{"formula": "SiC4N8H14S2F6 (P-1, Z = 1, 100 K, diffraction)", "source": "experimental", "cell volume [Å³]": 345}